DFT results

crystal, symmetry, system, experiment, theory, remark, result
orthorhombic NiPrGe₃, Cmmm, -, -, r²SCAN, -, interband ε2 (3 eV) 15; interband ε2 (5 eV) 11
fcc Pd(110) deposited on cubic Rb₃AuO(110), -, -, -, r2SCAN+rVV10 with HSE06 band edges, this method failed a lab check: a barrier's change between two metals on one substrate, electron barrier 0.341 eV; hole barrier 0.631 eV
hexagonal SnZr₃, P6₃/mmc, -, -, r²SCAN, -, lowest optical phonon at the zone centre (negative if imaginary) 50.38 cm⁻¹
In2GeSe, I-42d, -, -, r2SCAN + spin-orbit coupling, "The undoped crystal's own electrons and holes change the coefficient by 10 μV/K or more up to 10¹⁸ per cm³ at 300 K, up to 10¹⁹ at 600 K and up to 10²⁰ at 900 K, and the second set's often at heavier doping and lower temperature too. Those values, of which some even have their sign reversed, hang on the gap, and on giving electrons and holes the same relaxation time. r2SCAN usually makes a gap too narrow. HSE06 gives these bands a gap of 0.43 eV", undoped Seebeck coefficient (300 K) -200 μV/K; undoped Seebeck coefficient (600 K) -110 μV/K; undoped Seebeck coefficient (900 K) -88 μV/K
franklinite (zinc ferrite), -, -, "C44 = 75.9 GPa (single crystal, 0 K, ultrasound velocity)", PBE0, -, elastic constant C33 261 GPa; elastic constant C44 101 GPa; elastic constant C66 101 GPa
tetragonal Rh₅Fe₁₁, P4/mmm, -, -, r²SCAN, -, bulk modulus 205 GPa
monoclinic ZrSe₃ (zirconium triselenide), P2₁/m, "bromine substitutional on selenium, crystallographic site 2e at (0.74, 0.25, 0.45), synthesis conditions most favoring the defect", -, r2SCAN+rVV10 with HSE06 band edges, further charges may be stable, formation energy with Fermi level in mid gap 0.61 eV
cubic Hf₆Mg₂CN₇, Fm3̄m, -, -, r²SCAN, -, shear modulus 195 GPa; Young's modulus 465 GPa